DFT results

SiO₂ (#72) by MACE-MPA-0 (machine-learned potential) => volume 13.8 Å3/atom [measured: SiO2 (P3221): volume 12.54 Å³/atom (diffraction)]
C₁₀H₁₄S₂ (#15) by r²SCAN+rVV10 => volume 9.6 Å3/atom